Simulation summary

MgMnAl (space group Imma) was studied in DFT (r2SCAN), where its largest atom-resolved magnetic moment equals 3.51 Bohr magnetons, its μ0M equals 0.00 T, its spin polarization ratio at the Fermi energy (absolute value) equals 0.00 % and its energy gain of the FM state over the most stable alternative spin configuration equals -18 meV per magnetic atom. Within r2SCAN+rVV10, orthorhombic Mn2BaTe2S (space group Pmmn, orthorhombic) is found to have a largest atom-resolved magnetic moment of 3.99 Bohr magnetons, a μ0M of 0.00 T and an energy gain of the FM state over the most stable alternative spin configuration of -196 meV per magnetic atom. Within DFT (r2SCAN), orthorhombic AlCo6Fe5 (space group Immm, orthorhombic) is found to have a largest atom-resolved magnetic moment of 3.10 Bohr magnetons, a μ0M of 2.10 T, a spin polarization ratio at the Fermi energy (absolute value) of 47 % and an energy gain of the FM state over the most stable alternative spin configuration of 194 meV per magnetic atom. TiV2S7 (space group P-1) was studied in r2SCAN+rVV10 (remark: the magnetic order is undecided), where its largest atom-resolved magnetic moment equals 1.23 Bohr magnetons, its μ0M equals 0.06 T, its spin polarization ratio at the Fermi energy (absolute value) equals 75 % and its energy gain of the FM state over the most stable alternative spin configuration equals -4 meV per magnetic atom. Th2Fe2In (space group Cmmm) was studied in DFT (r2SCAN), where its largest atom-resolved magnetic moment equals 2.44 Bohr magnetons, its μ0M equals 0.00 T, its spin polarization ratio at the Fermi energy (absolute value) equals 0.00 % and its energy gain of the FM state over the most stable alternative spin configuration equals -14 meV per magnetic atom. cubic Ru2TaHf (space group Fm-3m, cubic) was studied in DFT (r2SCAN) (remark: the magnetic order is undecided), where its largest atom-resolved magnetic moment equals 0.20 Bohr magnetons, its μ0M equals 0.06 T, its spin polarization ratio at the Fermi energy (absolute value) equals 41 % and its energy gain of the FM state over the most stable alternative spin configuration equals 0.3 meV per magnetic atom. orthorhombic Mn4Zr3Si4 (space group Immm, orthorhombic) was studied in DFT (r2SCAN), where its largest atom-resolved magnetic moment equals 2.97 Bohr magnetons, its μ0M equals 0.00 T, its spin polarization ratio at the Fermi energy (absolute value) equals 0.00 % and its energy gain of the FM state over the most stable alternative spin configuration equals -67 meV per magnetic atom. tetragonal Mo2TaB3O12 (space group I4_1/amd, tetragonal) was studied in r2SCAN+U, where its largest atom-resolved magnetic moment equals 0.60 Bohr magnetons, its μ0M equals 0.00 T and its energy gain of the FM state over the most stable alternative spin configuration equals -26 meV per magnetic atom. Within r2SCAN+U, rhombohedral FeF3 (space group R-3c, rhombohedral) is found to have a largest atom-resolved magnetic moment of 4.08 Bohr magnetons, a μ0M of 0.00 T and an energy gain of the FM state over the most stable alternative spin configuration of -135 meV per magnetic atom. In the lab, it shows an ordered moment of 4.45 μB (rhombohedral, for Fe, neutron diffraction) and a saturation magnetisation of 0.004 T (300 K). LiNiPO4 (space group Pnma) was studied in r2SCAN+U, where its largest atom-resolved magnetic moment equals 1.73 Bohr magnetons, its μ0M equals 0.00 T and its energy gain of the FM state over the most stable alternative spin configuration equals -8 meV per magnetic atom. Experimentally, it has an ordered moment of 2.2 μB (olivine, for Ni). triclinic Sc3O5 (space group P1, triclinic) was studied in DFT (r2SCAN) (remark: the magnetic order is undecided), where its largest atom-resolved magnetic moment equals 0.33 Bohr magnetons, its μ0M equals 0.02 T and its energy gain of the FM state over the most stable alternative spin configuration equals 0.0 meV per magnetic atom. Within SCAN, orthorhombic Ga2La3P (space group Cmmm, orthorhombic) (remark: the magnetic order is undecided) is found to have a largest atom-resolved magnetic moment of 0.07 Bohr magnetons, a μ0M of 0.03 T and a spin polarization ratio at the Fermi energy (absolute value) of 34 %. monoclinic MoLa2CaO6 (space group P2_1/c, monoclinic) was studied in DFT (r2SCAN), where its largest atom-resolved magnetic moment equals 1.02 Bohr magnetons, its μ0M equals 0.00 T and its energy gain of the FM state over the most stable alternative spin configuration equals -2 meV per magnetic atom. Within DFT (r2SCAN), tetragonal TiAcO3 (space group I4/mcm, tetragonal) (remark: the magnetic order is undecided) is found to have a largest atom-resolved magnetic moment of 0.53 Bohr magnetons, a μ0M of 0.00 T, a spin polarization ratio at the Fermi energy (absolute value) of 0.00 % and an energy gain of the FM state over the most stable alternative spin configuration of -3 meV per magnetic atom. Within DFT (r2SCAN), infinite-layer CuSrO2 (space group P4/mmm, tetragonal) is found to have a largest atom-resolved magnetic moment of 0.46 Bohr magnetons, a μ0M of 0.00 T and an energy gain of the FM state over the most stable alternative spin configuration of -31 meV per magnetic atom. tetragonal V4AlMg2LiO8 (space group I4/mmm, tetragonal) was studied in r2SCAN+U, where its largest atom-resolved magnetic moment equals 2.16 Bohr magnetons, its μ0M equals 0.00 T and its energy gain of the FM state over the most stable alternative spin configuration equals -229 meV per magnetic atom. Within hybrid DFT (HSE06), tetragonal MnLiO2 (space group I4_1/amd, tetragonal) is found to have a largest atom-resolved magnetic moment of 3.27 Bohr magnetons, a μ0M of 0.00 T and an energy gain of the FM state over the most stable alternative spin configuration of -63 meV per magnetic atom. In the lab, MnLiO2 (Pmmn) shows an ordered moment of 3.69 μB (for Mn, 11 K, neutron powder diffraction). Within DFT (r2SCAN), tetragonal Hg3Re4Nb4Ti4 (space group I4/mmm, tetragonal) is found to have a largest atom-resolved magnetic moment of 0.98 Bohr magnetons, a μ0M of 0.00 T, a spin polarization ratio at the Fermi energy (absolute value) of 0.00 % and an energy gain of the FM state over the most stable alternative spin configuration of -6 meV per magnetic atom. Within DFT (r2SCAN), monoclinic Fe3N2S (space group Cc, monoclinic) is found to have a largest atom-resolved magnetic moment of 3.22 Bohr magnetons and a μ0M of 0.00 T. Within r2SCANh, triclinic Ga15AgY16O48 (space group P-1, triclinic) (remark: the magnetic order is undecided) is found to have a largest atom-resolved magnetic moment of 0.80 Bohr magnetons and a μ0M of 0.03 T. orthorhombic AlCa5SiSb (space group Ima2, orthorhombic) was studied in DFT (r2SCAN), where its largest atom-resolved magnetic moment equals 0.09 Bohr magnetons, its μ0M equals 0.00 T, its spin polarization ratio at the Fermi energy (absolute value) equals 92 % and its energy gain of the FM state over the most stable alternative spin configuration equals 32 meV per magnetic atom. Ca4Tc5O20 (space group I41/a) was studied in DFT (r2SCAN) (remark: the magnetic order is undecided), where its largest atom-resolved magnetic moment equals 0.41 Bohr magnetons, its μ0M equals 0.03 T and its energy gain of the FM state over the most stable alternative spin configuration equals -1 meV per magnetic atom. Within DFT (r2SCAN), monoclinic OsInO4 (space group P2_1/c, monoclinic) is found to have a largest atom-resolved magnetic moment of 1.11 Bohr magnetons, a μ0M of 0.00 T and an energy gain of the FM state over the most stable alternative spin configuration of -261 meV per magnetic atom. Within r2SCAN+rVV10, 2H-VTe2 is found to have a largest atom-resolved magnetic moment of 1.27 Bohr magnetons, a μ0M of 0.00 T, a spin polarization ratio at the Fermi energy (absolute value) of 0.00 % and an energy gain of the FM state over the most stable alternative spin configuration of -5 meV per magnetic atom. Within r2SCAN+U+rVV10, monoclinic WTiCa2O6 (space group P2_1/c, monoclinic) is found to have a largest atom-resolved magnetic moment of 0.84 Bohr magnetons, a μ0M of 0.00 T and an energy gain of the FM state over the most stable alternative spin configuration of -15 meV per magnetic atom. Within DFT (r2SCAN), trigonal Bi4FeMn3 (space group P-3m1, trigonal) is found to have a largest atom-resolved magnetic moment of 4.17 Bohr magnetons, a μ0M of 0.92 T, a spin polarization ratio at the Fermi energy (absolute value) of 5 % and an energy gain of the FM state over the most stable alternative spin configuration of 45 meV per magnetic atom. Within DFT (r2SCAN), Pt3RhO5 (space group P1) (remark: the magnetic order is undecided) is found to have a largest atom-resolved magnetic moment of 0.55 Bohr magnetons, a μ0M of 0.06 T, a spin polarization ratio at the Fermi energy (absolute value) of 33 % and an energy gain of the FM state over the most stable alternative spin configuration of -5 meV per magnetic atom. Within DFT (r2SCAN), tetragonal Cu2PtCo2 (space group P4/mmm, tetragonal) (remark: the magnetic order is undecided) is found to have a largest atom-resolved magnetic moment of 2.10 Bohr magnetons, a μ0M of 0.78 T, a spin polarization ratio at the Fermi energy (absolute value) of 52 % and an energy gain of the FM state over the most stable alternative spin configuration of 0.0 meV per magnetic atom. monoclinic Ho3Sm2Si4 (space group P2_1/c, monoclinic) was studied in DFT (r2SCAN) (remark: 4f moments left out; the magnetic order is undecided), where its largest atom-resolved magnetic moment equals 0.09 Bohr magnetons, its μ0M equals 0.05 T, its spin polarization ratio at the Fermi energy (absolute value) equals 13 % and its energy gain of the FM state over the most stable alternative spin configuration equals 3 meV per magnetic atom. Mn7Ge (space group I4mm) was studied in DFT (r2SCAN) (remark: the magnetic order is undecided), where its largest atom-resolved magnetic moment equals 3.69 Bohr magnetons, its μ0M equals 0.00 T, its spin polarization ratio at the Fermi energy (absolute value) equals 0.00 % and its energy gain of the FM state over the most stable alternative spin configuration equals -180 meV per magnetic atom. Within r2SCAN+rVV10, GdBi6InGe4Te15 (space group P3) (remark: the magnetic order is undecided) is found to have a largest atom-resolved magnetic moment of 7.05 Bohr magnetons, a μ0M of 0.09 T and an energy gain of the FM state over the most stable alternative spin configuration of 0.0 meV per magnetic atom. Within DFT (r2SCAN), trigonal Ti6Mn2N9 (space group P-31m, trigonal) is found to have a largest atom-resolved magnetic moment of 3.87 Bohr magnetons, a μ0M of 0.60 T, a spin polarization ratio at the Fermi energy (absolute value) of 87 % and an energy gain of the FM state over the most stable alternative spin configuration of 12.5 meV per magnetic atom.